Simulation summary

Crystal; Space group; System; Method; Result; experiment
BaSr2In; Immm, no. 71; -; r2SCAN; "on-site magnetic moment m_Ba 0.07 μB; on-site magnetic moment m_Sr 0.06 μB"; -
Ni3Pt4Sb; I4/mmm; -; r2SCAN; "unscreened Drude plasma frequency ħω_p 4.51 eV; lowest bare plasma energy over all polarisations 4.32 eV; plasmonic FOM (−Re ε/Im ε) at 633 nm 0.21; solar absorptance of an opaque sample 36 %; daylight transmission at 10 nm thickness 18 %; spectral width of the hyperbolic regime 0.00 eV"; -
C5H4N2O5Pb; P2_1/c, no. 14; -; r²SCAN+rVV10; "electron DOS effective mass 5.5 m_e; conduction band effective density of states Nc at 300 K 3.2e+20 cm^-3; energy separation to the next conduction band 0.00 eV; mh 6.0 m_e; valence-band density-of-states effective mass 6.7 m_e; 300 K effective density of valence-band states NV 4.4e+20 cm^-3"; -
NaNi2Ge2 (104) surface; I4/mmm, no. 139; NSP calculation; r2SCAN; surface energy per unit area 0.86 J m⁻²; -
Sr2Au4Ga3Sn; P-4m2; -; r2SCAN; N(EF) including spin-orbit coupling 0.39 per eV per atom; -
Ga8As7P; F-43m; interstitial H, in the growth that favours it most; r²SCAN with HSE06 band edges; formation energy ΔEf with the Fermi level at the center of the bandgap 1.98 eV; -
V2Pd8Au; C2/m, no. 12; -; r2SCAN; "volume scaling exponent of the magnetic moment 1.72; B 176 GPa"; -
ScMgZr; I4mm, no. 107; -; r2SCAN; "shear modulus 35.7 GPa; elastic modulus 89.2 GPa; Poisson coefficient 0.25; theoretical density 3.79 g/cm³; B 59.5 GPa; universal anisotropy 1.2"; -
HgSnBiSb; I2_12_12_1, no. 24; -; r²SCAN+SOC; average volume per atom 36.7 Å^3/atom; -
B8O; Pm, no. 6; -; r2SCAN; "pressure coefficient of the band gap dE_g/dP 4.7 meV/GPa; computed V(dE_g/dV) -1.02 eV; B 216 GPa"; -
CuPd2F6; C2/c, no. 15; -; r²SCAN+U+rVV10; "E_above_hull 173 meV per atom; theoretical density 5.40 g/cm³"; -
RhTeBr; C2/m, no. 12; atomically thin sheet, 1 ML; r²SCAN+D3(BJ)-ATM; energy of cleavage 0.25 J m⁻²; -
NbVCTe2; P3m1, no. 156; -; r²SCAN+rVV10; "stiffness coefficient c11 199 GPa; stiffness coefficient c12 57.9 GPa; stiffness coefficient c13 18.0 GPa; stiffness coefficient c33 64.8 GPa; stiffness coefficient c44 22.9 GPa; stiffness coefficient c14 -0.1 GPa"; -
hexagonal NiSb(10-10) on a t-HfO2(001) substrate; -; -; r²SCAN+rVV10; "shortest nearest-neighbour distance across the interface 2.74 angstrom; dipole-induced potential shift at the interface -0.543 eV"; -
tetragonal spinel manganese orthotitanate; -; -; HSE06; "optical permittivity ε_opt 4.57; index of refraction 2.14; n_max − n_min 0.007; below-gap reflectance 0.132; electronic polarisability 10.6 Å³ per formula unit"; -
RhAuZn; P6_3/mmc, no. 194; -; r2SCAN; "reflectance at a wavelength of 450 nm 54 %; reflectance at a wavelength of 550 nm 59 %; reflectance at a wavelength of 633 nm 63 %; reflectance at a wavelength of 650 nm 65 %"; -
indium monosulfide; Pnnm, no. 58; -; DD-PBE0; "computed widest gap in the density of states around EF 2.059 eV; computed gap between the highest occupied and lowest unoccupied levels 2.059 eV"; band gap = 2.11 eV (orthorhombic, single crystal, 10 K, optical absorption)
C4H7BF2N2O2; P2_1/c, no. 14; -; r²SCAN+rVV10; "E_above_hull 299 meV per atom; cohesive energy per atom 4.66 eV/atom; theoretical density 1.69 g/cm³"; -
VAl5; P6_322, no. 182; -; PET-OMAD-S (machine-learned potential); minimum optical phonon frequency ω_min at the Γ point (imaginary modes negative) 153.2 cm⁻¹; -
Y3MnAl3Pb2; P-62m, no. 189; -; MACE-MPA-0 (machine-learned potential); E_f -0.39 eV/atom; -
(NH4)2Pb2BiTe3F3; R3m, no. 160; -; optB86b-vdW; magnetization M 0.00 Bohr magnetons per atom; -
C20H24N2O6; P-1, no. 2; -; r²SCAN+rVV10 shifted to the HSE06 gap; "static refractive index n(0) 1.78; optical permittivity ε_opt 3.18; optical constant n at 589 nm 1.85; long-wavelength refractive-index anisotropy 0.511; birefringence value (Δn) at λ = 589 nm 0.631; constringence 13"; -
Cd2ZnS3 (132) surface; Imm2, no. 44; S-terminated, with Cd2ZnS beneath, from the bulk band edges; r2SCAN; surface ionization energy 6.18 eV; -
Ra3PoSe2; P-3m1, no. 164; -; r²SCAN+rVV10; "E_above_hull 17 meV per atom; cohesive energy per atom 4.21 eV/atom; theoretical density 6.80 g/cm³; formation energy E_f calculated with spin–orbit coupling (SOC) -2.040 eV/atom"; -